DFT results

At the r2SCAN+rVV10 level, Ba3AgIn [#63] shows an interlayer d-spacing of the bulk of 11.68 Å and a min. interlayer contact length of 4.72 Å.
According to r2SCAN+rVV10, the (001) facet of Rb4Na3LiCa8I24 [#8] has an E_surf of 0.08 J/m².
According to r2SCAN + spin-orbit coupling, free holes in BaSrMgAs2 [#36] has a Seebeck coefficient (1e+18 cm⁻³ doping, 900 K) of 654 uV/K, a Seebeck coefficient (1e+19 cm⁻³ doping, 900 K) of 461 uV/K, a Seebeck coefficient (1e+20 cm⁻³ doping, 900 K) of 271 uV/K and a Seebeck coefficient (1e+21 cm⁻³ doping, 900 K) of 111 uV/K.
At the vdW-DF-cx level, Cs2LiInCl6 [#164] shows a minimum optical phonon frequency ω_min at the Γ point (imaginary modes negative) of 42.23 1/cm.
At the WC level, Ba4Zr4O11 [Amm2] (remark: doubtful: it includes the strain energy of another functional's geometry) shows a formation energy from the elements of -3.35 eV/atom.
According to r²SCAN, Ti6PdSb2 [P-62m] has a reflectivity (450 nm) of 47 %, a reflectivity (550 nm) of 51 %, a reflectivity (633 nm) of 56 % and a reflectivity (650 nm) of 57 %.
According to r²SCAN, TaNb6W3 [#11] has a formation energy from the elements of -0.02 eV/atom.
According to r2SCAN+rVV10, Ru(0001) deposited on Ta-terminated tungsten carbide-structured TaN(0001) has a reversible work per unit area to separate the interface into two free surfaces of 6.11 J/m², an adhesion energy Wad (capped at twice the metal's surface energy) of 6.11 J/m², an angle of contact of 28 deg and an interfacial separation of 2.34 Å.
According to HSEsol, HfSc3Co2 [#42] has a volume per atom of 17.8 Å3/atom.
According to r²SCAN, TlRe6Se8Cl3 [#2] has a formation energy relative to the convex hull of 0.0 meV/atom, an atomization energy per atom of 4.65 eV/atom, a density ρ of 7.88 g/cm3 and a formation energy with SOC of -0.642 eV/atom.
According to HSE, perovskite lanthanum scandate has a theoretical energy band gap of 5.91 eV. When LaScO3 (Pnma) is measured, the band gap is 6.0 eV (onset of optical conductivity).
According to v2-sregTM, Mg at the Pd position in PdNiGe [#129] (1 in 8) has a D(E) averaged from about 0.4 eV below to about 0.4 eV above EF of 0.389 states/eV per atom.
At the r2SCAN+rVV10 level, the Mo3Al2C(110) (P4_132)/HfO2(110) (Fm-3m) interface shows a shortest interfacial contact distance of 1.75 Å and an interfacial dipole shift of 1.96 eV.
At the r2SCAN+rVV10 with HSE06 band edges level, an antimonene/PbI2 heterobilayer shows a CBO (antimonene − PbI2) of 0.837 eV.
According to r2SCAN with HSE06 band edges, a Ca monovacancy in Li4Ca(BO3)2 [#58] (in the growth that favours it most) (remark: further charges may be stable) has a defect formation energy at mid-gap of 1.00 eV.
At the r²SCAN level, Au2Al2Se3Te [#5] shows a theoretical minimum direct energy gap of 1.452 eV.